First-principles data

Compound & Symmetry & Case & Theory & Volume [Å³ per atom] & measured \\
\hline
tetragonal La2Au4Ga3Al & P-4m2, No. 115 & - & DFT (r2SCAN) & 21 & - \\
Sr6ZrO8 & Fm-3m & at 4 GPa & hybrid DFT (HSE06) & 17 & - \\
2H-CuAlO2 & - & - & MS-B86bl & 10 & volume 9.99 Å³/atom (diffraction) \\
NaO3 & P21 & +0.5% uniaxial strain along [001] & DFT (PBEsol) & 13 & unstrained NaO3 (Imm2): volume 13.33 Å³/atom (diffraction) \\
Rh3PdSn2 & Cmmm & - & DFT (r2SCAN) & 16 & - \\
hexagonal SrRuO3 & P6_3mc, No. 186 & pressure: 5 GPa & DFT (PBEsol) & 13 & SrRuO3 (Pnma) at ambient pressure: volume 12.08 Å³/atom (diffraction) \\
orthorhombic Mg2Pb3S3Se2 & Imm2, No. 44 & pressure: 8 GPa & MACE-MPA-0 (machine-learned potential) & 22 & - \\
monoclinic CaGe3S4 & Pm, No. 6 & +1.2% (010) biaxial strain & rVV10 & 23 & - \\
orthorhombic Mg3WN3 & Cmcm, No. 63 & - & PET-MAD-S 1.6 (machine-learned potential) & 12 & - \\
Ra3ThTe7 & Imm2 & - & r2SCAN+rVV10 & 40 & - \\
Cu5Ag4 & I4/mmm & - & MACE-MPA-0 (machine-learned potential) & 15 & - \\
rhombohedral CsMgZnBO3Br2 & R3, No. 146 & - & DFT (PBEsol) & 25 & - \\
NF3 & R3c & - & r2SCAN+rVV10 & 14 & - \\
geminite (CuHAsO4·H2O) & - & - & r2SCAN+rVV10 & 10 & volume 10.14 Å³/atom (diffraction) \\
monoclinic RbKCuP & P2_1/m, No. 11 & - & hybrid DFT (HSE06) & 28 & - \\
monoclinic BaB2C5 & C2, No. 5 & - & r2SCAN+rVV10 & 13 & - \\